{"compound": "CsRbLi4Sb2", "space_group": "Pmm2", "method": "hybrid DFT (HSE06)", "computed band gap [eV]": 1.4}
{"compound": "GaB3N2As2", "space_group": "Imm2", "system": "on the lattice of GaB3N2P2", "method": "r²SCAN+D3(BJ)", "computed band gap [eV]": 0.3}
{"compound": "CaTiCl₅", "space_group": "C2/c", "method": "hybrid DFT (HSE06)", "computed band gap [eV]": 2.8}
{"compound": "V₇W₂Mo₂ (100)", "space_group": "C2/m", "system": "10.8 Å film", "method": "r²SCAN+SOC", "computed band gap [eV]": 0.0}
{"compound": "NaTl₂PaBr₈", "space_group": "P2/m", "method": "r²SCAN+rVV10", "computed band gap [eV]": 1.0}
{"compound": "AuS₂Cl", "space_group": "C222₁", "method": "DD-r²SCANH", "remark": "doubtful: the k-points may have missed a band edge, or a crossing of bands", "computed band gap [eV]": 1.9}
{"compound": "Ca₃ZnO₄", "space_group": "Cmmm", "system": "-2.4% uniaxial strain along [001]", "method": "DFT (LDA)", "computed band gap [eV]": 3.1}
{"compound": "BaSrTa2N2O4", "space_group": "I4mm", "method": "hybrid DFT (HSE06)", "computed band gap [eV]": 2.6, "measured": "BaSrTa2N2O4 (alloy, Pm-3m): band gap 1.95 eV (diffuse reflectance)"}
{"compound": "ZrAuIn (112̄0)", "space_group": "P6₃mc", "system": "6.9 Å film", "method": "HISS", "computed band gap [eV]": 0.0}
{"compound": "TlSbSi₂Se₆", "space_group": "P1̄", "method": "hybrid DFT (HSE06)", "computed band gap [eV]": 2.5}
{"compound": "Ba₂CaMoO₆", "space_group": "C2/m", "method": "HISS", "computed band gap [eV]": 4.3}
{"compound": "MgZnSe (Mg fraction 0.244)", "space_group": "F4̄3m", "system": "random alloy", "method": "hybrid DFT (HSE06)", "computed band gap [eV]": 2.7}
{"compound": "ZnInCl₃", "space_group": "P1", "method": "hybrid DFT (HSE06)", "computed band gap [eV]": 3.9}
{"compound": "MgPb₂ZnTe₄", "space_group": "R3m", "system": "on the lattice of MgHg2ZnTe4", "method": "hybrid DFT (HSE06)", "computed band gap [eV]": 0.9}
{"compound": "Ce2US3", "space_group": "P-3m1", "method": "DFT (r2SCAN)", "computed band gap [eV]": 0.0}
{"compound": "SrP", "space_group": "C2/m", "method": "hybrid DFT (HSE06)", "computed band gap [eV]": 0.0}
{"compound": "Cs₂AuBr₇ (100)", "space_group": "I4/mmm", "system": "11.9 Å film", "method": "DFT (r2SCAN)", "computed band gap [eV]": 1.2}
{"compound": "LiMnIO₆", "space_group": "P312", "method": "hybrid DFT (HSE06)", "computed band gap [eV]": 4.0}
{"compound": "Fr2KScCl6", "space_group": "Fm-3m", "method": "DFT (r2SCAN)", "computed band gap [eV]": 4.6}
{"compound": "Be₂Si₂As₃P", "space_group": "C2", "method": "hybrid DFT (HSE06)", "computed band gap [eV]": 1.6}
{"compound": "HfSnSe₃", "space_group": "Pnma", "method": "hybrid DFT (HSE06)", "computed band gap [eV]": 1.3}
{"compound": "NaPb₂InCl₈", "space_group": "P2/m", "method": "hybrid DFT (HSE06)", "computed band gap [eV]": 3.6}
{"compound": "In7P2As3Sb2", "space_group": "R3m", "system": "-0.75% uniaxial strain along [1-100]", "method": "DFT (r2SCAN)", "computed band gap [eV]": 0.0}
{"compound": "Fe₃Ge", "space_group": "Fm3̄m", "system": "+3% biaxial strain in the (110) plane, other dimensions held", "method": "WC", "computed band gap [eV]": 0.0}
{"compound": "Na₂Ti₂As₂O", "space_group": "I4/mmm", "method": "B3LYP", "computed band gap [eV]": 0.8}
{"compound": "H5As3O10", "space_group": "P-1", "method": "hybrid DFT (HSE06)", "computed band gap [eV]": 5.5}
{"compound": "Cs₂SnGe₃O₉", "space_group": "P6₃/m", "method": "hybrid DFT (HSE06)", "computed band gap [eV]": 4.7}
{"compound": "Cs₂Li₂SeTe", "space_group": "P4mm", "method": "hybrid DFT (HSE06)", "computed band gap [eV]": 3.1}
{"compound": "2H beta-gallium(II) selenide", "system": "-1% biaxial strain in the (10-10) plane", "method": "HSE06+D3", "computed band gap [eV]": 2.0, "measured": "unstrained GaSe (hexagonal, P63/mmc): band gap 2.09 eV"}
{"compound": "YNi₂P₂", "space_group": "P3̄m1", "system": "on the lattice of ScNi2P2", "method": "hybrid DFT (HSE06)", "computed band gap [eV]": 0.0}
{"compound": "Hf₂PtS₂Se₄", "space_group": "Cm", "system": "+2% uniaxial strain along [001], other dimensions held", "method": "GW (G₀W₀@PBEsol)", "computed band gap [eV]": 1.5}
{"compound": "ScFePt2", "space_group": "P4/mmm", "method": "DFT (r2SCAN)", "computed band gap [eV]": 0.0}